{"formula": "Tb3InS6", "sg": "Pnnm", "xc": "r2SCAN shifted to the HSE06 gap", "index of refraction along a at a wavelength of 589 nm": 2.84, "b-axis refractive index at 589 nm": 2.98, "refractive index along the c axis at 589 nm": 2.87}
{"formula": "film of cubic InP (110) on tetragonal BaTiO3 (100)", "xc": "r2SCAN+rVV10", "work of separation per unit area [J/m2]": 0.75, "closest atomic contact across the interface [Å]": 2.25, "interfacial dipole [eV]": 0.12}
{"formula": "Ho-Ni-Sn compound HoNiSn", "sg": "Pnma", "xc": "r2SCAN meta-GGA", "number of 5p electrons per tin atom in filled states": 3.1, "Sn 5p-band center vs. E_F (occupied states) [eV]": -2.76}
{"formula": "film of fluorite-type NiSi2 (111) on monoclinic Y2Si2O7 (110)", "xc": "r2SCAN+rVV10", "closest atomic contact across the interface [Å]": 1.74, "interfacial dipole [eV]": 1.28}
{"formula": "ScHBrCl", "sg": "P6_3mc", "case": "at 600 K", "xc": "r2SCAN+rVV10", "κ_L,a [W/(m K)]": 6.5, "lattice thermal conductivity along the b axis [W/(m K)]": 6.5, "lattice thermal conductivity κ_l in the c direction [W/(m K)]": 0.69}
{"formula": "alpha-La2S3", "experiment": "formation enthalpy = -1184 kJ/mol", "xc": "r2SCAN meta-GGA", "formation energy per atom [eV per atom]": -2.52}
{"formula": "SrS2", "sg": "Immm", "xc": "r2SCAN meta-GGA", "lowest optical-branch frequency at the BZ center (negative for an imaginary mode) [cm^-1]": 116.7}
{"formula": "AgSnO(PO4)", "sg": "C2/c", "case": "interstitial Ag", "xc": "HSE06 hybrid DFT", "remark": "further charges may be stable", "E(+/0) - E_VBM [eV]": 3.14, "E_CBM - E(+/0) [eV]": 0.06}